{"compound": "Sr5Mn5O13", "space_group": "P4/m", "method": "r2SCAN+U", "ρ [g cm⁻³]": 5.38, "energy above the lowest-energy combination of other phases [meV atom⁻¹]": 6}
{"compound": "Cs2RbAs7", "space_group": "P1", "method": "DFT-r2SCAN", "ρ [g cm⁻³]": 3.71, "energy above the lowest-energy combination of other phases [meV atom⁻¹]": 47, "energy of cohesion [eV per atom]": 2.67}
{"compound": "GaAsO3", "space_group": "P63mc", "method": "DFT-r2SCAN", "ρ [g cm⁻³]": 4.87, "energy above the lowest-energy combination of other phases [meV atom⁻¹]": 122, "energy of cohesion [eV per atom]": 4.40}
{"compound": "CsVBr3", "space_group": "P63/mmc", "method": "r2SCAN+rVV10", "ρ [g cm⁻³]": 4.59, "energy above the lowest-energy combination of other phases [meV atom⁻¹]": -72, "energy of cohesion [eV per atom]": 3.70}
{"compound": "Sn(NH3)2Br2", "space_group": "C2", "method": "r2SCAN+rVV10", "ρ [g cm⁻³]": 3.16, "energy above the lowest-energy combination of other phases [meV atom⁻¹]": 11, "energy of cohesion [eV per atom]": 3.28}
{"compound": "D022 NbGa3", "method": "DFT-PBEsol", "ρ [g cm⁻³]": 8.119, "mean nearest-neighbour distance [angstrom]": 2.668, "a-axis lattice constant [angstrom]": 3.774, "lattice constant c [angstrom]": 8.677, "average distance from the Nb site to its 12 nearest neighbors [angstrom]": 2.806, "expt.": "a = 3.793, c = 8.705 Å (293 K, X-ray diffraction)"}
{"compound": "TlPbO3", "space_group": "R3c", "method": "DFT-r2SCAN", "ρ [g cm⁻³]": 10.05, "energy above the lowest-energy combination of other phases [meV atom⁻¹]": 94, "energy of cohesion [eV per atom]": 3.54, "density of states at the Fermi level [per eV per atom]": 0.30}
{"compound": "CdZnTe2", "space_group": "P-4m2", "method": "r2SCAN+rVV10", "ρ [g cm⁻³]": 5.76, "energy above the lowest-energy combination of other phases [meV atom⁻¹]": 12, "energy of cohesion [eV per atom]": 2.52}